When clinosafflorite (CoAs2) (at 300 K) is calculated with DFT-r2SCAN, the a-axis lattice thermal conductivity is 27 W/m-K, the lattice thermal conductivity along [010] is 31 W/m-K and the LTC along the c-axis is 29 W/m-K. In the lab, CoAs2 (P21/c) shows a thermal conductivity of 11.7 W/(m K) (polycrystal, 300 K, total thermal conductivity). We ran r2SCAN+rVV10 on BaSr2CaTe4 (P2/m, no. 10) (at 300 K) and found that its κ_ph is 4.5 W/m-K, its k_L (no isotope scattering) is 4.6 W/m-K, its lattice thermal conductivity at a grain size of 100 nm is 3.0 W/m-K, its lattice component of thermal diffusivity is 4.1 mm²/s, its constant-volume heat capacity is 1.09 MJ/(m³ K) and its anharmonic linewidth/frequency (heat-capacity-weighted, %) is 1.5. When BaBe2Si2O7 (Pmn21) (at 600 K) is calculated with DFT-r2SCAN, the a-axis lattice thermal conductivity is 3.0 W/m-K, the lattice thermal conductivity along [010] is 3.3 W/m-K and the LTC along the c-axis is 3.5 W/m-K. When MnP-type ZrTe (at 600 K) is calculated with DFT-r2SCAN (remark: metallic, and in good metals electrons carry most of the heat; by r2SCAN, their part is 9.1 W/(m K) at 300 K; the lattice part leaves out scattering by electrons, so may be too high), the a-axis lattice thermal conductivity is 4.1 W/m-K, the lattice thermal conductivity along [010] is 3.5 W/m-K and the LTC along the c-axis is 2.9 W/m-K. We ran r2SCAN+U on CaMgNiF6 (P-31c, no. 163) (at 600 K) and found that its κ_ph is 3.7 W/m-K, its k_L (no isotope scattering) is 3.7 W/m-K, its lattice thermal conductivity at a grain size of 100 nm is 3.1 W/m-K, its lattice component of thermal diffusivity is 1.2 mm²/s, its constant-volume heat capacity is 3.14 MJ/(m³ K) and its anharmonic linewidth/frequency (heat-capacity-weighted, %) is 4.0. We ran r2SCAN+U on Ba4FeRuO8 (Cmmm) (at 600 K) and found that its a-axis lattice thermal conductivity is 2.8 W/m-K, its lattice thermal conductivity along [010] is 2.2 W/m-K and its LTC along the c-axis is 2.8 W/m-K. When Zn2GeTe4 (I-42m) (at 300 K) is calculated with r2SCAN+rVV10, the κ_ph is 4.5 W/m-K, the k_L (no isotope scattering) is 4.6 W/m-K, the lattice thermal conductivity at a grain size of 100 nm is 2.4 W/m-K, the lattice component of thermal diffusivity is 3.4 mm²/s, the constant-volume heat capacity is 1.32 MJ/(m³ K) and the anharmonic linewidth/frequency (heat-capacity-weighted, %) is 1.1. We ran DFT-r2SCAN on orthorhombic perovskite CaZrO3 (at 300 K) and found that its κ_ph is 4.3 W/m-K, its k_L (no isotope scattering) is 4.4 W/m-K, its lattice thermal conductivity at a grain size of 100 nm is 3.3 W/m-K, its lattice component of thermal diffusivity is 1.7 mm²/s, its constant-volume heat capacity is 2.58 MJ/(m³ K) and its anharmonic linewidth/frequency (heat-capacity-weighted, %) is 2.9. Measurements on CaZrO3 (Pnma) find a thermal conductivity of 4.6 W/(m K) (commercial dielectric ceramic grade). We ran DFT-r2SCAN on double perovskite Sr2ErRuO6 (at 600 K) and found that its κ_ph is 1.9 W/m-K, its k_L (no isotope scattering) is 1.9 W/m-K, its lattice thermal conductivity at a grain size of 100 nm is 1.6 W/m-K, its lattice component of thermal diffusivity is 0.64 mm²/s, its constant-volume heat capacity is 2.89 MJ/(m³ K) and its anharmonic linewidth/frequency (heat-capacity-weighted, %) is 6.1. When LT-Mg2NiH4 (at 300 K) is calculated with DFT-r2SCAN, the κ_ph is 3.2 W/m-K, the k_L (no isotope scattering) is 3.3 W/m-K, the lattice thermal conductivity at a grain size of 100 nm is 2.6 W/m-K, the lattice component of thermal diffusivity is 1.3 mm²/s and the constant-volume heat capacity is 2.48 MJ/(m³ K). We ran r2SCAN+rVV10 on Tb6OsI10 (P-1, no. 2) (at 300 K) and found that its κ_ph is 0.72 W/m-K, its k_L (no isotope scattering) is 0.72 W/m-K, its lattice thermal conductivity at a grain size of 100 nm is 0.52 W/m-K, its lattice component of thermal diffusivity is 0.65 mm²/s, its constant-volume heat capacity is 1.10 MJ/(m³ K) and its anharmonic linewidth/frequency (heat-capacity-weighted, %) is 2.0. When SiS2-type BeCl2 (at 300 K) is calculated with r2SCAN+rVV10, the κ_ph is 4.8 W/m-K, the k_L (no isotope scattering) is 5.0 W/m-K, the lattice thermal conductivity at a grain size of 100 nm is 4.0 W/m-K, the lattice component of thermal diffusivity is 3.1 mm²/s, the constant-volume heat capacity is 1.56 MJ/(m³ K) and the anharmonic linewidth/frequency (heat-capacity-weighted, %) is 2.8. When PbCuP2O7 (P21/c, no. 14) (at 300 K) is calculated with DFT-r2SCAN, the κ_ph is 1.3 W/m-K, the k_L (no isotope scattering) is 1.3 W/m-K, the lattice thermal conductivity at a grain size of 100 nm is 1.1 W/m-K, the lattice component of thermal diffusivity is 0.59 mm²/s, the constant-volume heat capacity is 2.20 MJ/(m³ K) and the anharmonic linewidth/frequency (heat-capacity-weighted, %) is 3.0. We ran r2SCAN+rVV10 on Cu2MnGaTe4 (I-42m, no. 121) (at 300 K) (remark: metallic, and in good metals electrons carry most of the heat; the lattice part leaves out scattering by electrons, so may be too high) and found that its κ_ph is 7.5 W/m-K, its k_L (no isotope scattering) is 7.6 W/m-K, its lattice thermal conductivity at a grain size of 100 nm is 3.5 W/m-K, its lattice component of thermal diffusivity is 5.1 mm²/s, its constant-volume heat capacity is 1.47 MJ/(m³ K) and its anharmonic linewidth/frequency (heat-capacity-weighted, %) is 1.3. We ran r2SCAN+rVV10 on GaTe (R3m, no. 160) (at 600 K) and found that its a-axis lattice thermal conductivity is 7.5 W/m-K, its lattice thermal conductivity along [010] is 7.5 W/m-K and its LTC along the c-axis is 0.72 W/m-K. We ran DFT-r2SCAN on Sr2(CN2)F2 (P-3m1, no. 164) (at 600 K) and found that its κ_ph is 2.0 W/m-K, its k_L (no isotope scattering) is 2.0 W/m-K, its lattice thermal conductivity at a grain size of 100 nm is 1.8 W/m-K, its lattice component of thermal diffusivity is 0.92 mm²/s, its constant-volume heat capacity is 2.22 MJ/(m³ K) and its anharmonic linewidth/frequency (heat-capacity-weighted, %) is 7.4. When Ba2CaWO6 (C2/m, no. 12) (at 300 K) is calculated with DFT-r2SCAN, the κ_ph is 1.3 W/m-K, the k_L (no isotope scattering) is 1.3 W/m-K, the lattice thermal conductivity at a grain size of 100 nm is 1.3 W/m-K, the lattice component of thermal diffusivity is 0.57 mm²/s, the constant-volume heat capacity is 2.28 MJ/(m³ K) and the anharmonic linewidth/frequency (heat-capacity-weighted, %) is 5.8. We ran DFT-r2SCAN on Na4Li5(BO3)3 (C2/c, no. 15) (at 300 K) and found that its κ_ph is 1.6 W/m-K, its k_L (no isotope scattering) is 1.6 W/m-K, its lattice thermal conductivity at a grain size of 100 nm is 1.5 W/m-K, its lattice component of thermal diffusivity is 0.55 mm²/s and its constant-volume heat capacity is 2.83 MJ/(m³ K). When Y6IrO12 (R-3, no. 148) (at 300 K) is calculated with DFT-r2SCAN, the κ_ph is 5.5 W/m-K, the k_L (no isotope scattering) is 5.5 W/m-K, the lattice thermal conductivity at a grain size of 100 nm is 3.6 W/m-K, the lattice component of thermal diffusivity is 2.2 mm²/s, the constant-volume heat capacity is 2.43 MJ/(m³ K) and the anharmonic linewidth/frequency (heat-capacity-weighted, %) is 2.1. When In6Se7 (P21/m, no. 11) (at 300 K) is calculated with r2SCAN+rVV10, the a-axis lattice thermal conductivity is 0.48 W/m-K, the lattice thermal conductivity along [010] is 0.83 W/m-K and the LTC along the c-axis is 0.39 W/m-K. When MgHfO3 (R-3, no. 148) (at 300 K) is calculated with DFT-r2SCAN, the a-axis lattice thermal conductivity is 9.1 W/m-K, the lattice thermal conductivity along [010] is 9.1 W/m-K and the LTC along the c-axis is 8.9 W/m-K. We ran DFT-r2SCAN on NiCrTiS4 (Imma, no. 74) (at 600 K) (remark: metallic, and in good metals electrons carry most of the heat; the lattice part leaves out scattering by electrons, so may be too high) and found that its κ_ph is 3.1 W/m-K, its k_L (no isotope scattering) is 3.1 W/m-K, its lattice thermal conductivity at a grain size of 100 nm is 2.2 W/m-K, its lattice component of thermal diffusivity is 1.3 mm²/s, its constant-volume heat capacity is 2.35 MJ/(m³ K) and its anharmonic linewidth/frequency (heat-capacity-weighted, %) is 4.9. When Na2Pr4O2Cl9 (P21/m, no. 11) (at 300 K) is calculated with DFT-r2SCAN, the κ_ph is 0.65 W/m-K, the k_L (no isotope scattering) is 0.65 W/m-K, the lattice thermal conductivity at a grain size of 100 nm is 0.60 W/m-K, the lattice component of thermal diffusivity is 0.42 mm²/s, the constant-volume heat capacity is 1.55 MJ/(m³ K) and the anharmonic linewidth/frequency (heat-capacity-weighted, %) is 6.3. We ran r2SCAN+rVV10 on PbVO3Cl (Pnma, no. 62) (at 300 K) and found that its a-axis lattice thermal conductivity is 0.75 W/m-K, its lattice thermal conductivity along [010] is 4.2 W/m-K and its LTC along the c-axis is 0.83 W/m-K. We ran r2SCAN+U on O3-NaCoO2 (at 600 K) and found that its κ_ph is 17 W/m-K, its k_L (no isotope scattering) is 17 W/m-K, its lattice thermal conductivity at a grain size of 100 nm is 14 W/m-K, its lattice component of thermal diffusivity is 4.2 mm²/s, its constant-volume heat capacity is 4.08 MJ/(m³ K) and its anharmonic linewidth/frequency (heat-capacity-weighted, %) is 1.9. We ran DFT-r2SCAN on La2AgS4 (P21/c, no. 14) (at 300 K) and found that its a-axis lattice thermal conductivity is 0.61 W/m-K, its lattice thermal conductivity along [010] is 0.61 W/m-K and its LTC along the c-axis is 0.66 W/m-K. When La4N2Te2S (C2/m) (at 300 K) is calculated with r2SCAN+rVV10, the κ_ph is 3.6 W/m-K, the k_L (no isotope scattering) is 3.6 W/m-K, the lattice thermal conductivity at a grain size of 100 nm is 2.7 W/m-K, the lattice component of thermal diffusivity is 2.5 mm²/s, the constant-volume heat capacity is 1.43 MJ/(m³ K) and the anharmonic linewidth/frequency (heat-capacity-weighted, %) is 1.4. When NaNbS2 (P63/mmc) (at 600 K) is calculated with DFT-r2SCAN, the a-axis lattice thermal conductivity is 8.5 W/m-K, the lattice thermal conductivity along [010] is 8.5 W/m-K and the LTC along the c-axis is 2.2 W/m-K. We ran DFT-r2SCAN on Y3Au3Sb4 (I-43d, no. 220) (at 300 K) and found that its κ_ph is 1.4 W/m-K, its k_L (no isotope scattering) is 1.4 W/m-K, its lattice thermal conductivity at a grain size of 100 nm is 0.87 W/m-K, its lattice component of thermal diffusivity is 0.83 mm²/s, its constant-volume heat capacity is 1.66 MJ/(m³ K) and its anharmonic linewidth/frequency (heat-capacity-weighted, %) is 1.7. When Lu2O3 (R-3c, no. 167) (at 300 K) is calculated with DFT-r2SCAN, the κ_ph is 15 W/m-K, the k_L (no isotope scattering) is 15 W/m-K, the lattice thermal conductivity at a grain size of 100 nm is 7.0 W/m-K, the lattice component of thermal diffusivity is 6.1 mm²/s, the constant-volume heat capacity is 2.49 MJ/(m³ K) and the anharmonic linewidth/frequency (heat-capacity-weighted, %) is 1.7. As measured, Lu2O3 (cubic, Ia-3) has a thermal conductivity of 12.5 W/(m K). We ran DFT-r2SCAN on FeAl2 (Fddd, no. 70) (at 300 K) and found that its κ_ph is 15 W/m-K, its k_L (no isotope scattering) is 15 W/m-K, its lattice thermal conductivity at a grain size of 100 nm is 12 W/m-K, its lattice component of thermal diffusivity is 5.6 mm²/s, its constant-volume heat capacity is 2.72 MJ/(m³ K) and its anharmonic linewidth/frequency (heat-capacity-weighted, %) is 0.80. When ZnCr2O6 (C2/m, no. 12) (at 300 K) is calculated with r2SCAN+U, the a-axis lattice thermal conductivity is 1.6 W/m-K, the lattice thermal conductivity along [010] is 2.2 W/m-K and the LTC along the c-axis is 2.3 W/m-K.